First-principles data

## Ni2O3 [R-3]
r2SCAN+rVV10 results
V/N: 9 Å^3/atom

## Ce4Ni2C4N [Pmmm]
r2SCAN results
V/N: 15 Å^3/atom

## Nb [Im-3m]
SevenNet-l3i5 (machine-learned potential) results
V/N: 18 Å^3/atom
measured: volume 18.07 Å³/atom (diffraction)

## ScBe2P2 [P-3m1]
PBE results
V/N: 14 Å^3/atom

## AuSrCl [P4/nmm]
r2SCAN+rVV10 results
V/N: 27 Å^3/atom

## RuTiLa2O6 [P4/mmm], at 2 GPa
PBEsol results
V/N: 12 Å^3/atom

## BiBr3 [C2/m]
r2SCAN+rVV10 results
V/N: 35 Å^3/atom
measured: volume 36.37 Å³/atom (diffraction)

## CrAl2O4 [I4_1/amd]
r2SCAN+U results
V/N: 10 Å^3/atom

## ThCuGa [P63/mmc]
r2SCAN results
V/N: 21 Å^3/atom

## Ge (germanium)
LDA results
V/N: 22 Å^3/atom
measured: volume 22.63 Å³/atom (298 K, diffraction)

## rock-salt MgSe [Fm-3m]
PBEsol results
V/N: 20 Å^3/atom

## SnPdY [Pnma]
r2SCAN results
V/N: 22 Å^3/atom

## ZnLiGe [P-6m2]
r2SCAN results
V/N: 16 Å^3/atom
measured: volume 16.49 Å³/atom (diffraction)

## BaRbP [Pnma]
r2SCAN+rVV10 results
V/N: 36 Å^3/atom

## Ti2AlC MAX phase [P63/mmc], +1% biaxial strain in the (0001) plane
r2SCAN results
V/N: 14 Å^3/atom

## cubic diamond (carbon), at 12 GPa
SCC-DFTB (tight binding) results
V/N: 6 Å^3/atom
measured: C (Fd-3m) at ambient pressure: volume 5.67 Å³/atom (diffraction)

## BiSnCs [Pnma]
PBE results
V/N: 45 Å^3/atom

## ScHgCsSe3 [Cmcm]
r2SCAN results
V/N: 30 Å^3/atom

## Al4Pa [Cmmm]
r2SCAN results
V/N: 19 Å^3/atom

## ZnCuAsSe4 [I-4]
r2SCAN+rVV10 results
V/N: 23 Å^3/atom

## CdHgTe2 [P-4m2]
PBE results
V/N: 37 Å^3/atom

## P5Br3O9 [R3m]
r2SCAN+D3 results
V/N: 20 Å^3/atom

## AgBaSb [P-6m2]
r2SCAN results
V/N: 32 Å^3/atom
measured: AgBaSb (P63/mmc): volume 30.99 Å³/atom (diffraction)

## KLiHgS2 [P3m1]
r2SCAN+rVV10 results
V/N: 23 Å^3/atom